Simulation summary

- Sc3Ru2PtGa3 [P-62m]: r2SCAN wavelength of the reflectance dip 610 nm, reflectivity at the dip wavelength 44 %
- Sc₅MgSe₆ [C2/m], neutral Se vacancy (V_Se) (site 2 of 2), calculated in a cell of 36 atoms: HSE06 N(E) within ~0.4 eV of EF 0.444 states/eV per atom
- Na₄B₂O₅ [C2/c], conduction electrons: r2SCAN with spin–orbit coupling thermoelectric power at 600 K and a carrier density of 1e+18 cm⁻³ -502 μV K⁻¹, thermoelectric power at 600 K and a carrier density of 1e+19 cm⁻³ -306 μV K⁻¹, thermoelectric power at 600 K and a carrier density of 1e+20 cm⁻³ -130 μV K⁻¹
- Au₅KCs₄ [P4/mmm]: r2SCAN hole conductivity effective mass (directional harmonic mean) 0.211 m₀
- C₂₆H₈F₄N₄S₂ [P2₁/c], at p = 1.5 GPa: r2SCAN+D3(BJ) (remark: doubtful) electron effective mass 1.50 m₀
- SnTi₂CaO₆ [Amm2]: r2SCAN with spin–orbit coupling ni(900 K) 1.6e+15 cm^-3
- Ca₂SrSi₃O₉ [P1̄]: r2SCAN 24 component of the elastic stiffness tensor in Voigt notation 9.0 GPa, 25 component of the elastic stiffness tensor in Voigt notation -3.0 GPa, 26 component of the elastic stiffness tensor in Voigt notation -8.3 GPa, 34 component of the elastic stiffness tensor in Voigt notation 12.3 GPa, 35 component of the elastic stiffness tensor in Voigt notation 2.2 GPa, 36 component of the elastic stiffness tensor in Voigt notation -1.9 GPa
- Al₂InMn [P4/nmm]: r2SCAN volume 17.5 Å³ per atom
- Ga₂ZnY [Cmcm]: r2SCAN imaginary dielectric function ε2 (interband only) at 3 eV 20, imaginary dielectric function ε2 (interband only) at 5 eV 7.8
- glassy 66ZnO-26SiO₂-8WO₃ (mol%): r2SCAN+rVV10 (remark: a learned potential made the glass) harmonic cV at 100 K 0.230 kJ/(kg K), harmonic cV at 150 K 0.325 kJ/(kg K), harmonic cV at 200 K 0.398 kJ/(kg K), harmonic cV at 250 K 0.454 kJ/(kg K), harmonic cV at room temperature 0.497 kJ/(kg K), harmonic cV at 400 K 0.557 kJ/(kg K)
- InSb channel with an a-Ta₂O₅ dielectric: dielectric-dependent PBE0 (remark: a learned potential made the glass; this method failed its lab check) calculated Eg,ins 5.679 eV
- Au3Si [Pm-3m]: PBEsol incompressibility 149 GPa
- C₉H₆S₂ [P1̄]: r2SCAN+rVV10 11 component of the elastic stiffness tensor in Voigt notation 17.9 GPa, 12 component of the elastic stiffness tensor in Voigt notation 6.8 GPa, 13 component of the elastic stiffness tensor in Voigt notation 5.4 GPa, 22 component of the elastic stiffness tensor in Voigt notation 32.2 GPa, 23 component of the elastic stiffness tensor in Voigt notation 8.0 GPa, 33 component of the elastic stiffness tensor in Voigt notation 26.4 GPa
- MoMnBO₄ [Pnma]: r2SCAN+U incompressibility 193 GPa
- RuMo₂Ti [F4̄3m], at p = 9 GPa: HSE06 calculated energy band gap 0.00 eV
- Mn2Fe3 [C2/c]: r2SCAN maximum magnetic moment on an individual atom 3.61 μ_B, saturation magnetization 2.78 T, absolute value of the spin polarization at EF 47 %, E(lowest non-FM order) − E(FM) 44 meV per magnetic atom
- Sn₂NiAuPd [P3m1], ε_biax = +1% in the (101̄0) plane, all other strains zero: r2SCAN N(E) within ~0.2 eV of EF 0.381 states/eV per atom, elastic strain energy 2.790 meV atom⁻¹, half-trace of the in-plane stress tensor (compression negative) 2.389 GPa
- RhCaGeSi₂ [I4mm], neutral Ca vacancy (V_Ca), pure-element reservoirs, 25-atom supercell: rMS-RPBEl (remark: doubtful: it includes the strain energy of another functional's geometry) energy of formation 3.29 eV
- AlMgBi₂O₆ [P2₁/c]: HSE06 maximum absolute site-projected moment within O spheres 0.14 μ_B
- VPd₃ on an InAs(110) substrate: r2SCAN with HSE06 band edges (remark: this method failed its lab check) Schottky barrier Φn -0.34 eV, Schottky barrier Φp 0.59 eV
- HfRh₃ on a GaP(100) substrate: r2SCAN γ_int 0.09 J/m^2
- Ag4InBi [F-43m]: r2SCAN electric field gradient Vzz at Ag -10.0 ×10²¹ V/m², EFG asymmetry (Ag) 0.00, electric field gradient Vzz at In 0.00 ×10²¹ V/m², electric field gradient Vzz at Bi 0.00 ×10²¹ V/m²
- (001) SiTe₃ surface [Pnma], top layer 2 Te (out of SiTe₃), then SiTe (out of SiTe₃) and SiTe₃: r2SCAN+rVV10 direction-averaged surface stress (tensile positive) -0.3 N/m
- V₂PdO₆ [C2/c]: r2SCAN with spin–orbit coupling (remark: The undoped crystal's own electrons and holes change the coefficient by 10 μV/K or more up to 10¹⁸ per cm³ at 600 K and up to 10¹⁹ at 900 K, and the second set's often at heavier doping and lower temperature too. Those values hang on the gap, and on giving electrons and holes the same relaxation time. r2SCAN usually makes a gap too narrow. HSE06 gives these bands a gap of 1.99 eV) undoped electrical conductivity over relaxation time along the best-conducting direction at 600 K 0.0058 ×10¹⁸ per Ω m s, undoped electrical conductivity over relaxation time along the best-conducting direction at 900 K 0.13 ×10¹⁸ per Ω m s, undoped σ/τ along the second-best conducting axis at 600 K 0.0020 ×10¹⁸ per Ω m s, undoped σ/τ along the second-best conducting axis at 900 K 0.034 ×10¹⁸ per Ω m s, undoped electrical conductivity over relaxation time along the third principal axis at 600 K 0.0015 ×10¹⁸ per Ω m s, undoped electrical conductivity over relaxation time along the third principal axis at 900 K 0.026 ×10¹⁸ per Ω m s
- (112̄0) GaI₃O₉ surface [P6₃], top layer half a layer of Ga, then O, from the bulk band edges: r2SCAN E_vac − E_VBM 8.11 eV
- trigonal Ge₂Sb₂Te₅: r2SCAN+rVV10 incompressibility 37 GPa; vs lab value: bulk modulus 44 GPa (trigonal, 298 K, Birch-Murnaghan fit, K' fixed at 4, high-pressure X-ray diffraction)
- Pb₂Li₂Se₃ [C2/m]: r2SCAN+SOC enthalpy of formation -0.90 eV/atom
- AlMnGe [Pnma]: r2SCAN calculated energy band gap 0.68 eV; vs lab value: AlMnGe (P4/nmm): band gap 0 eV (metallic, no gap)
- LiSbS₂ [C2/c]: r2SCAN electric field gradient Vzz at Li 0.018 ×10²¹ V/m², EFG asymmetry (Li) 0.39, abs(CQ) for Li 0.017 MHz, highest ν_NQR(Li) 0.009 MHz, electric field gradient Vzz at Sb -21.6 ×10²¹ V/m², EFG asymmetry (Sb) 0.87
- TaTiO₄ [P2₁/c]: PBEsol volume 11.0 Å³ per atom
- (103) Al₈Au₄CaSi surface [P4mm], top layer half a layer of Al, then Al, Al and Si and, on the other side, top layer half a layer of Al, then Al and Au: r2SCAN mean surface excess energy per unit area 1.16 J/m^2, average tensile surface stress (τ11 + τ22)/2 0.3 N/m
- Pd2RhSb [P4/mmm]: r2SCAN electric field gradient Vzz at Pd -8.44 ×10²¹ V/m², EFG asymmetry (Pd) 0.20, abs(CQ) for Pd 135 MHz, highest ν_NQR(Pd) 40.1 MHz, electric field gradient Vzz at Rh -8.69 ×10²¹ V/m², EFG asymmetry (Rh) 0.00